Simulation summary

Compound; Symmetry; System; Theory; Remark; Result; measured
BiAlO3; Pmc21, no. 26; -; r2SCAN; signs depend on the cell's orientation; "electronic term of the EO tensor element r51 0.00 pm/V; electronic term of the EO tensor element r33 1.05 pm/V; electronic term of the EO tensor element r42 1.43 pm/V; electronic term of the EO tensor element r23 1.40 pm/V; electronic term of the EO tensor element r13 0.00 pm/V"; -
indium disilicate (In2Si2O7); C2/m, no. 12; (1 1 0) surface plane; band alignment in G0W0 (on r2SCAN's bands); -; surface one-shot GW electron affinity at the most stable facet 3.70 eV; -
Cd2TeCl2; P-3m1, no. 164; -; LDA; -; "average DOS within approximately ±0.2 eV of the Fermi level 0.090 states/eV per atom; VRH shear modulus G 18.06 GPa; aggregate Young's modulus Y (VRH) 47.31 GPa; elastic constant C11 76.85 GPa; elastic constant C12 35.99 GPa; elastic constant C13 30.35 GPa"; -
V5Ni; Cmmm, no. 65; (0 1 0) surface plane, film 12.0 angstroms in thickness; PBEsol; -; surface energy σ 3.19 J/m²; -
Rb2AmTa2O7; I4/mmm, no. 139; -; HSE06; -; calculated minimum direct energy gap 0.20 eV; -
MgBe2As2; P-3m1, no. 164; -; HSE06; -; "ε∞ 9.47; real part of the refractive index 3.08; linear birefringence 0.031; below-gap reflectance 0.260; electronic contribution to the polarizability 14.0 Å³ per formula unit"; -
Ca3RhZn3; C2/m, no. 12; -; r2SCAN; -; formation energy -0.36 eV/atom; -
Ti3Zn2Ga4; C2/m, no. 12; -; r2SCAN; -; atomic volume 15.2 A^3/atom; -
BaSr5O6; C2/m, no. 12; -; r2SCAN; -; "centre of the most intense infrared absorption band 178 cm⁻¹; band strength A of the most intense IR absorption 1898 km/mol; total infrared absorption intensity 7827 km/mol; highest polar LO phonon frequency 463 cm⁻¹"; -
zircon-type terbium vanadate; -; -; PBEsol, with HSE06's band energies; -; "acoustic-phonon contribution to the hole resistivity, to the nearest 5% 5 %; hole momentum relaxation time 5 fs; hole mobility parallel to the c axis of a uniaxial crystal 1 cm² V⁻¹ s⁻¹; hole mobility μh along the most favorable axis, calculated with full matrix elements 2 cm² V⁻¹ s⁻¹; absolute value of the Seebeck coefficient S at p = 10¹⁸ cm⁻³ (p-type, same model) 670 μV/K; HSE06 valence-band density-of-states mass 6.10 m_0"; -
Sr2Ca; I4/mmm, no. 139; -; r2SCAN; -; Sr–Ca nearest-neighbor distance 4.11 Å; -
PdPtNi4B2; Amm2; -; PBEsol; -; calculated bandgap energy 0.00 eV; -
AlSeCl; C2/m, no. 12; -; r2SCAN+rVV10; -; "ΔE_hull 7 meV per atom; E_coh 3.96 eV/atom; ρ 3.01 g/cc"; AlSeCl (monoclinic, P21/m): density = 2.43 g/cm³
C10H16Ag2Br4N4; P21/c; -; r2SCAN+rVV10; -; calculated bandgap energy 3.20 eV; -
Cr2Pd3Ir3; Fmmm, no. 69; -; PBEsol; -; net spin moment 0.43 Bohr magnetons per atom; -
L21 Cu2ZnAl; -; -; r2SCAN; -; "imaginary part of the dielectric constant due to interband transitions at 3 eV 18; imaginary part of the dielectric constant due to interband transitions at 5 eV 5.1"; -
HZO (HfZrO4); Pc, no. 7; complex formed by Ta substituting for Hf and a H interstitial, ordered alloy structure; HSE06; -; "(2+/0) thermodynamic transition level above the valence band edge 3.77 eV; (2+/0) thermodynamic transition level below the conduction band edge 1.81 eV; (0/-) thermodynamic transition level above the valence band edge 4.75 eV; (0/-) thermodynamic transition level below the conduction band edge 0.83 eV; (-/2-) thermodynamic transition level above the valence band edge 4.91 eV; (-/2-) thermodynamic transition level below the conduction band edge 0.68 eV"; -
Sr2Pd5Ga4; Fmmm; -; r2SCAN; -; "imaginary part of the dielectric constant due to interband transitions at 0.5 eV 79; imaginary part of the dielectric constant due to interband transitions at 0.75 eV 69; imaginary part of the dielectric constant due to interband transitions at 1 eV 43; imaginary part of the dielectric constant due to interband transitions at 1.25 eV 24; imaginary part of the dielectric constant due to interband transitions at 1.5 eV 16; imaginary part of the dielectric constant due to interband transitions at 2 eV 12"; -
HfMoS2Te2; P3m1, no. 156; -; rVV10; -; average DOS within approximately ±0.2 eV of the Fermi level 0.395 states/eV per atom; -
BiMnIn2Se6; C2/c, no. 15; -; r2SCAN+rVV10; -; "Js 0.17 T; P(EF) 100 %"; -
B1 rubidium hydride; -; -; WC; -; atomic volume 26.3 A^3/atom; volume = 27.35 Å³/atom (298 K, diffraction)
MoVS2Se2; P3m1, no. 156; at 1 gigapascals; r2SCAN; -; net spin moment 0.16 Bohr magnetons per atom; -
ScZr2TiO; P4/mmm, no. 123; -; r2SCAN; -; "CIELAB lightness 79; a* -2; CIELAB b* 4; CIELAB chroma C* 5"; -
Pt3In/a-Al2O3 interface; -; -; r2SCAN with HSE06 band edges; "a learned potential made the glass; doubtful"; hole Schottky barrier 3.48 eV; -
PbFI; -; sheet, +1% in-plane uniaxial strain perpendicular to the shortest lattice vector; PBEsol; without LO-TO splitting; maximum zone-center phonon frequency (no LO-TO splitting) 328 cm⁻¹; -
Ga3PSe3; Pmn21; -; r2SCAN; -; DOS-weighted average of E − E_VBM over occupied Se 4p states -3.11 eV; -
Rb2PdAuO4; Amm2, no. 38; -; r2SCAN; -; atomic volume 21.4 A^3/atom; -
La2CoPdO6; P21/c, no. 14; -; r2SCAN+U; -; "rate of change of the band gap with pressure -0.5 meV/GPa; calculated volumetric deformation potential of the energy gap 0.08 eV; calculated hydrostatic deformation potential of the lowest direct gap (dE/d ln V) 0.14 eV; d ln μ/d ln V of the magnetic moment μ 0.16; bulk modulus 161 GPa"; -
Ba3AgO; C2/m, no. 12; -; r2SCAN+rVV10; -; "ΔE_hull 107 meV per atom; E_coh 3.66 eV/atom; ρ 4.74 g/cc"; -
ScAuO; P4/nmm, no. 129; -; SevenNet-l3i5+D3(BJ) (machine-learned potential); doubtful: it relaxed to a cell whose proportions differ from the given one's by over 8%; "elastic constant C44 8.14 GPa; VRH Poisson's ratio 0.392; polycrystalline longitudinal sound velocity 3.743 km s⁻¹; transverse wave speed cT in a polycrystalline solid 1.576 km s⁻¹; Debye temperature derived from elastic moduli 213.9 K"; -
TiGe2(010) (Fddd)/MgAl2C2(0001) (P-3m1) stack; -; -; r2SCAN+rVV10; this method failed a lab check: work of separation; interfacial work of separation 1.01 J/m²; -
Ir2Co3; I4/mmm, no. 139; -; PET-OMat-S (machine-learned potential); -; "elastic constant C44 177.3 GPa; maximum zone-centre vibrational frequency of the computational cell 237.6 cm⁻¹; VRH Poisson's ratio 0.231; polycrystalline longitudinal sound velocity 4.925 km s⁻¹; transverse wave speed cT in a polycrystalline solid 2.911 km s⁻¹; Debye temperature derived from elastic moduli 415.4 K"; -